According to r2SCAN, Sc$_{5}$Ni$_{4}$Rh in P4/mmm, no. 123 has an imaginary part of the interband dielectric function at 0.5 eV of 41, an imaginary part of the interband dielectric function at 0.75 eV of 32, an imaginary part of the interband dielectric function at 1 eV of 18, an imaginary part of the interband dielectric function at 1.25 eV of 11, an imaginary part of the interband dielectric function at 1.5 eV of 9.0 and an imaginary part of the interband dielectric function at 2 eV of 6.8.

According to r2SCAN, Zr$_{2}$TaC$_{2}$ in C2/c, no. 15 has a percent expansion of the a axis for 1% volume expansion of 0.28, a percent change in lattice parameter b per 1% change in volume of 0.43 and a linear strain along c (%) per 1% increase in volume of 0.28.

At the r2SCAN+rVV10 level, ZnN$_{4}$H$_{8}$Te in P2$_{1}$, no. 4 shows a N–H nearest-neighbor distance of 1.02 angstrom, a Zn–N nearest-neighbor distance of 2.07 angstrom and a Zn–Te nearest-neighbor distance of 2.57 angstrom.

At the r2SCAN+SOC level, free holes in chalcopyrite CuGaTe$_{2}$ (remark: The undoped crystal's own electrons and holes change the coefficient by 10 μV/K or more up to 10¹⁹ per cm³ at 900 K, and the second set's often at heavier doping and lower temperature too. Those values hang on the gap, and on giving electrons and holes the same relaxation time. r2SCAN usually makes a gap too narrow. HSE06 gives these bands a gap of 1.18 eV) shows a 300 K Seebeck coefficient when doped to 1e+18 carriers per cubic centimeter of 424 μV/K, a 300 K Seebeck coefficient when doped to 1e+19 carriers per cubic centimeter of 236 μV/K, a 300 K Seebeck coefficient when doped to 1e+20 carriers per cubic centimeter of 89 μV/K and a 300 K Seebeck coefficient when doped to 1e+21 carriers per cubic centimeter of 33 μV/K.

As measured, Gd3Ga5O12 (Ia-3d) has a longitudinal speed of sound of 6.393 km/s (garnet, single crystal, 298 K, Hill average of single-crystal constants, adiabatic, ultrasonic pulse), a transverse speed of sound of 3.528 km/s (garnet, single crystal, 293 K, Hill average of single-crystal constants, adiabatic, ultrasonic pulse) and a Debye temperature of 515 K (garnet, from elastic constants). According to r2SCAN, Gd$_{3}$Ga$_{5}$O$_{12}$ garnet has a bulk/shear modulus ratio of 2.01, a speed of sound (longitudinal) of 6.38 km/s, a transverse elastic wave velocity v$_{t}$ of 3.49 km/s, a mean acoustic wave velocity of 3.89 km/s, a T$_{Debye}$ of 508 K and a minimum lattice thermal conductivity of 1.4 W m-1 K-1.

According to r2SCAN+rVV10, FeTi$_{2}$Si$_{2}$(010) in C2/m, no. 12 (5.6-Å-thick slab) has a total magnetic moment per atom of 0.5 μ_B/atom.

At the r2SCAN+rVV10 level, amorphous Zn46In35Sn19 oxide (remark: a learned potential made the glass) shows a mean Z*_In of 3.25 e, a mean Z*_O of -2.12 e, a mean Z*_Sn of 3.97 e and a mean Z*_Zn of 2.16 e.

At the phonons at Γ and the response to a field (r2SCAN+rVV10) level, SrPb3Se4 in Pm-3m (temperature: 900, bands: hse06, carriers: electrons, doping: 19) shows a static relative permittivity supplied to AMSET of 153.2 and an effective polar phonon energy of 18 meV.

According to PET-OMat-S+D3(BJ) (machine-learned potential), N$_{2}$S$_{3}$O$_{2}$ in C2/c, no. 15 (under an applied pressure of 8 GPa) has a frequency of the lowest Γ-point optical mode (negative values denote imaginary frequencies) of 56.70 cm⁻¹.

According to PBE0, interstitial H next to interstitial H in α-quartz SiO2 in P3221 (remark: H_i–H_i(+2) is lower with its parts further apart) has a binding energy E$_{b}$ (($\mathrm{H_{i}}$–$\mathrm{H_{i}}$)$^{2+}$ formed from $\mathrm{H_{i}}^{1+}$ + $\mathrm{H_{i}}^{1+}$, positive means attraction) of -1.15 eV.

At the HSE06 level, HfV2WO10 in P4 shows a calculated largest gap near E$_{F}$ of 2.366 eV and a calculated energy gap between occupied and unoccupied states of 2.366 eV.

According to r2SCAN, the (011) surface of Sc5AsSe4 in Immm (ending in half a plane of Sc over Se, Sc, Se, Sc and As) has an out-of-plane displacement of outer scandium atoms (positive away from the slab centre) of -0.36 angstrom.

According to r2SCAN with HSE06 band edges, Sb vacancy in half-Heusler YPdSb in F-43m has a no. of unpaired electrons for defect charge +1 of 0.00 and a no. of unpaired electrons for defect charge 0 of 1.

According to r2SCAN+rVV10, RbCu2ThCl8 in P-1 has a valence-band separation E$_{v1}$ − E$_{v2}$ within the VBM spin channel of 0.51 eV.

According to r2SCAN+rVV10, C$_{8}$H$_{18}$Cd$_{2}$Cl$_{4}$N$_{2}$O$_{6}$ in P2$_{1}$/c, no. 14 has an E$_{hull}$ of 119 meV/atom, a cohesive energy (E$_{coh}$) of 4.14 eV atom⁻¹ and a density of 2.42 g/cm^3.

According to r2SCAN, wurtzite-stannite Cu$_{2}$ZnSnS$_{4}$ has a C44 of 27.3 GPa, a C55 of 25.3 GPa and a C66 of 29.3 GPa.

In experiments on unstrained Ag3PS4 (Pmn21), the optical gap is 2.43 eV (at room temperature, by diffuse reflectance). At the GW (G0W0 from HSE06) level, Ag$_{3}$PS$_{4}$ in I$\bar{4}$2m, no. 121 (-1% (001) biaxial strain) shows a calculated smallest valence-to-conduction band gap at the same k-point of 2.756 eV.

According to r2SCAN, CuMnS$_{2}$ in Cm, no. 8 has a density of electronic states at ε$_{F}$ of 0.31 per eV per atom.

At the r2SCAN+rVV10 level, ordered W$_{0.25}$Mo$_{0.75}$Te$_{0.5}$Se$_{1.5}$ in P3m1, no. 156 (600 K) shows a median heat-carrier speed in the most thermally conductive direction of 2.3 km/s and a median τ$_{ph}$ (heat carriers, highest-κ direction) of 16 ps.

According to HSE06, a Mg monovacancy in MgP$_{2}$ in P4$_{3}$2$_{1}$2, no. 96 (remark: further charges may be stable) has an ε(1+/0) − E$_{v}$ of 0.42 eV, an E$_{c}$ − ε(1+/0) of 1.73 eV, an ε(0/1-) − E$_{v}$ of 0.75 eV, an E$_{c}$ − ε(0/1-) of 1.40 eV, an ε(1-/2-) − E$_{v}$ of 1.19 eV and an E$_{c}$ − ε(1-/2-) of 0.97 eV.

According to r2SCAN, Y3CoAlS7 in P63 has a volume per atom of 20 Å^3/atom.

At the r2SCAN level, CaTiRh in P4/nmm, no. 129 shows a zz component of the Ca electric-field-gradient tensor in its principal axis system of -0.71 ×10²¹ V/m², a η of the EFG at Ca of 0.00, a Ca NQCC (absolute value) of 0.703 MHz, a highest ν$_{NQR}$(Ca) of 0.151 MHz, a zz component of the Ti electric-field-gradient tensor in its principal axis system of 2.74 ×10²¹ V/m² and a η of the EFG at Ti of 0.00.

At the r2SCAN level, Ti$_{3}$Mn in P4/mmm, no. 123 shows a volume-normalised absorption cross-section of a small spherical particle in water over 400–700 nm of 9.5 μm²/μm³ and a volume-normalised absorption cross-section of a small spherical particle in water over 700–1350 nm of 5.5 μm²/μm³.

At the r2SCAN+U+rVV10 level, Na$_{3}$VCl$_{6}$ in C2, no. 5 shows an E$_{hull}$ of 20 meV/atom and a density of 2.33 g/cm^3.

According to r2SCAN+D3(BJ), TaVMoS$_{6}$ in P3m1, no. 156 (remark: doubtful) has a bulk modulus K of 55 GPa.

In experiments on Ba(IO3)2·H2O (C2/c), the formation enthalpy is -1337 kJ/mol for Ba(IO3)2(H2O) (monoclinic, 298 K). According to r2SCAN+rVV10, corrected for spin-orbit coupling, Ba(IO$_{3}$)$_{2}$·H$_{2}$O in C2/c, no. 15 has a formation energy per atom of -1.2 eV atom⁻¹.

At the the study of a defect (r2SCAN+rVV10, against HSE06's band edges) level, Mg at an interstitial site in ordered AgInSe$_{1.5}$S$_{0.5}$ in C2, no. 5 shows a ΔH$_{f}$ of the defect at E$_{F}$ = E$_{VBM}$ + E$_{g}$/2 in its most favorable growth limit of 1.91 eV and an interstitial formation energy at mid-gap (elemental reference) of -0.99 eV.

According to HISS, ordered NaNbSe$_{1.5}$S$_{0.5}$ in P3m1, no. 156 (remark: doubtful) has an effective mass of electrons of 0.53 m0.

At the r2SCAN+rVV10 shifted to the HSE06 gap level, Li$_{2}$AgNpCl$_{8}$ in P$\bar{1}$, no. 2 shows a calculated absorption edge offset above E$_{g}$ of 0.27 eV, a direct absorption onset at α = 10 μm⁻¹ of 1.89 eV and an ideal solar conversion efficiency of a 0.5 micron thick PV cell without phonon-assisted absorption of 17.2 %.

At the r2SCAN level, NbV2Sn in P4/mmm shows a V-site μ$_{spin}$ magnitude (incl. SOC) of 1.72 μB.

At the r2SCAN+rVV10 with HSE06 band edges level, a cubic antiperovskite Ca$_{3}$PN(110)/β-Li$_{3}$Sb(110) heterostructure shows a valence band lineup (film measured from the substrate) of 0.52 eV and a conduction band lineup (film measured from the substrate) of 1.11 eV.

At the r2SCAN level, SrZn$_{2}$P$_{2}$ in P$\bar{3}$m1, no. 164 shows a bulk modulus K of 70 GPa.